DFT results

orthorhombic NiRhGe2 in Pmc21, #26
functional: DFT (r2SCAN)
formation energy from the elements: -0.4 eV per atom

monoclinic HfSnS4 in P2/m, #10
functional: r2SCAN+rVV10
elastic constant C11: 122 GPa
elastic constant C12: 31.6 GPa
elastic constant C13: 10.9 GPa
elastic constant C22: 148 GPa
elastic constant C23: 9.6 GPa
elastic constant C33: 31.0 GPa

BaNpO2(PO4)·H2O in P21/c
functional: r2SCAN+U
V/N: 13 Å³ per atom
experiment: volume = 13.16 Å³/atom (diffraction)

rhombohedral La2CuAl6Si4 in R-3m, #166
functional: DFT (r2SCAN)
B0: 84 GPa